Simulation summary

formula & symmetry & system & functional & remark & computed E_g [eV] & observed \\
\hline
MgGa2O4 & Cmcm & lattice parameters set to MgAl2O4 values & SG4 & - & 3.79 & - \\
FeB-type MnB & Pnma & AFM ↑↓↑↓ & DFT-PBEsol & - & 0.00 & MnB (Pnma): band gap 0 eV (a metal, no gap) \\
LiLa2CuO2S2 & P-4m2 & +0.8% (100) biaxial strain & HISS & - & 3.76 & - \\
Pb3Ge3S2Se4 & P-3m1 & - & DFT (LDA) & - & 0.00 & - \\
BaV2F6 & P-31m & - & HISS & not the ground state & 4.19 & - \\
La5YAu6 & Immm & - & DFT (r2SCAN) & - & 0.00 & - \\
CuIn3As2Se2 & P-4m2 & - & HSE06 with spin-orbit coupling & - & 0.34 & - \\
TlCu6S4 & I4/mmm & - & DFT (r2SCAN) & - & 0.00 & - \\
LaNiAl & P21/c & - & DFT (r2SCAN) & - & 0.00 & LaNiAl (phase not stated): band gap 0 eV (a metal, no gap) \\
C8H6Br2HgN4 & P21/c & - & hybrid DFT (HSE06) & - & 3.14 & - \\
TiV2Ru & F-43m & P = 9 GPa & AM05 & - & 0.00 & - \\
YbPd2Pt & P4/mmm & (001) plane strained biaxially by +1.6%, remaining dimensions unchanged & hybrid DFT (HSE06) & - & 0.00 & - \\
Ti2NbNi3Cu3Al3 & Imm2 & P = 20 GPa & DFT-PBEsol & - & 0.00 & - \\
W2Ti2S7Se & P3m1 & - & HSE06+D3(BJ) & - & 0.00 & - \\
LaCdPO & R-3m & - & hybrid DFT (HSE06) & - & 2.12 & - \\
CdBiS2I & C2/m & - & TPSS & - & 1.65 & - \\
BiInS3 & P21/m & - & hybrid DFT (HSE06) & - & 1.97 & BiInS3 (Pnma): band gap 1.3 eV (film, 500 nm, optical absorption) \\
NaSb2F9 & P3c1 & - & hybrid DFT (HSE06) & - & 5.69 & - \\
Cu2ZnGeS4 & P-42m & on the lattice of Cu2ZnSnS4 & hybrid DFT (HSE06) & - & 0.90 & unstrained Cu2ZnGeS4 (phase not stated): band gap 2.2 eV \\
YSI & Pmmn & - & DFT (LDA) & - & 2.52 & - \\
ordered MgSn0.5Si0.5P2 & I-4 & - & hybrid DFT (HSE06) & - & 2.32 & - \\
AcPdRuO6 & P-31c & - & hybrid DFT (HSE06) & - & 2.51 & - \\
ordered Sn0.2Ge0.8Te0.8Se0.2 & R3m & - & vdW-DF-cx & - & 0.46 & - \\
Sr2BiGaO6 & P21/c & - & hybrid DFT (HSE06) & - & 1.97 & - \\
celestine (SrSO4) & - & - & PBE0 & - & 8.80 & - \\
Mg2ScWO6 & R3 & - & WC & - & 0.00 & - \\
Nb3Au2 & I4/mmm & - & MS-B86bl & - & 0.00 & - \\
YSCl & Pmmn & - & r2SCAN+rVV10 & - & 3.25 & - \\
Ni3AgN & Pm-3m & -1.5% (001) biaxial strain & hybrid DFT (HSE06) & - & 0.00 & - \\
IrAgCuAl & F-43m & - & HISS & - & 0.00 & - \\
V3Ru3Ga2 & R3m & - & hybrid DFT (HSE06) & - & 0.00 & - \\
In2O3 & Pbcn & +1.5% (001) biaxial strain & PBE0 & - & 3.06 & unstrained In2O3 (Ia-3): band gap 2.8 eV (indirect) \\